Crystal & Space group & Case & measured & Method & Remark & Result \\
\hline
ordered Hf0.5Zr0.5Os & Fm-3m, cubic & - & - & DFT-r2SCAN & - & bulk modulus 229 GPa \\
Ru2Co2PtNi & P4/mmm, tetragonal & - & - & HSEsol & without LO-TO splitting & highest zone-center phonon frequency 252 cm-1 \\
LaNi4Ir & Cmmm & - & - & DFT-r2SCAN & - & states at the Fermi level per eV per atom of its element (La 5d) 0.21; states at the Fermi level per eV per atom of its element (La 4f) 0.058; states at the Fermi level per eV per atom of its element (Ni 3d) 0.78; states at the Fermi level per eV per atom of its element (Ir 5d) 0.93 \\
SmScSi & I4/mmm & - & - & DFT-r2SCAN & - & net moment without 4f moments 0.96 μB per formula unit; magnetisation without 4f moments 0.16 T; spin polarisation at Fermi level percent without 4f moments 42 \\
VPdPt6 & P4/mmm & - & - & DFT-r2SCAN & - & net magnetic moment 0.00 μB/atom \\
Ag2HgPbSTe3 & Cm, monoclinic & - & - & DFT-PBEsol & - & volume 31.1 Å³/atom \\
C5H9Cl4FeN2 & P21, monoclinic & - & - & r2SCAN+rVV10 & - & largest spin moment within a sphere 3.78 μB; mean spin splitting in the top 1 eV of filled states 0.004 eV; mean spin splitting in the bottom 1 eV of empty states 0.00 eV; best other order less best altermagnet 0.0 meV per magnetic atom \\
MnNi2 & Cmcm & - & - & DFT-r2SCAN & - & site moments (Mn) 3.57 μB \\
Ni6Sn2P & P-62m, hexagonal & - & - & DFT-r2SCAN & - & resistivity times mean free path along worst axis 24.5 ×10⁻¹⁶ Ω m² \\
K2Pu2ZrSe6 & C2/m & - & - & r2SCAN+rVV10 & - & electrons per atom (filled shells, K 3p) 6.0; band centre from the valence band top (filled shells, K 3p) -14.33 eV; electrons per atom (filled shells, Pu 6d) 2.0; electrons per atom (filled shells, Pu 5f) 5.3; band centre from the valence band top (filled shells, Pu 5f) -0.88 eV; electrons per atom (filled shells, Zr 4d) 2.6 \\
CsLuCdTe3 & Cmcm, orthorhombic & at 300 kelvin & - & r2SCAN+rVV10 & - & lattice thermal conductivity (a) 1.6 W/(m K); lattice thermal conductivity (b) 0.47 W/(m K); lattice thermal conductivity (c) 1.2 W/(m K) \\
BeInAl2AsSe3S & P1, triclinic & - & - & DFT-r2SCAN & - & volume 23.3 Å³/atom \\
TiSi(001) on hexagonal MoS2(0001) & - & - & - & r2SCAN+rVV10 with HSE06 band edges & this method failed a lab check: a barrier's change between two metals on one substrate & electron barrier 0.41 eV; hole barrier 1.04 eV \\
CdP2O6 & Pbca & - & - & DFT-r2SCAN & - & electron density of states mass 0.53 m_e; effective density of conduction states at 300 K 9.7e+18 per cm³; distance to the next conduction band 0.58 eV; hole mass 5.0 m_e; hole density of states mass 4.1 m_e; effective density of valence states at 300 K 2.1e+20 per cm³ \\
RbPbIrH6 & P3m1 & - & - & SCAN & - & calculated band gap 2.28 eV \\
ScMn4Si2 & Cmmm, orthorhombic & - & - & DFT-r2SCAN & - & plasma frequency 2.13 eV; rms Fermi velocity 2.71 ×10⁵ m/s; resistivity times mean free path 31.3 ×10⁻¹⁶ Ω m²; lowest plasma frequency 0.89 eV; highest plasma frequency 2.74 eV; resistivity times mean free path along best axis 18.6 ×10⁻¹⁶ Ω m² \\
Ca2IrInN & P4/mmm, tetragonal & substitutional carbon on the nitrogen site, 1-in-6 replacement & - & DFT-PBEsol & - & density of states within about 0.4 eV of the Fermi level 0.422 states/eV per atom \\
Ni9Ge4B2 & I-42m, tetragonal & - & - & DFT-r2SCAN & - & plasma frequency 2.91 eV; rms Fermi velocity 3.02 ×10⁵ m/s; resistivity times mean free path 19.0 ×10⁻¹⁶ Ω m²; lowest plasma frequency 2.15 eV; highest plasma frequency 4.01 eV; resistivity times mean free path along best axis 10.7 ×10⁻¹⁶ Ω m² \\
orthorhombic copper germanate & - & (001) biaxial strain, ε = +1% & unstrained CuGeO3 (Pmma): volume = 11.95 Å³/atom (diffraction) & r2SCAN+D3(BJ) & not the ground state & volume 11.8 Å³/atom \\
MnGa2Se2S2 & P1, triclinic & at 300 kelvin & - & DFT-r2SCAN & - & frequency below which heat is carried in 100 nm grains (50%) 50 cm-1; frequency below which heat is carried in 100 nm grains (90%) 90 cm-1 \\
SrPdAuGa2 & P4/nmm, tetragonal & - & - & DFT-r2SCAN & - & states at the Fermi level 0.39 per eV per atom \\
lanthanum(III) selenide & P21/m, monoclinic & at 600 kelvin & - & r2SCAN+rVV10 & - & lattice thermal conductivity (a) 1.1 W/(m K); lattice thermal conductivity (b) 1.5 W/(m K); lattice thermal conductivity (c) 0.98 W/(m K) \\
ordered Cu3Te1.5S0.5 & P222, orthorhombic & - & - & r2SCAN+rVV10 & - & net magnetic moment 0.00 μB/atom \\
Cs3AlO3 & P21/c & - & - & DFT-r2SCAN & - & elastic constant (C46) -2.5 GPa \\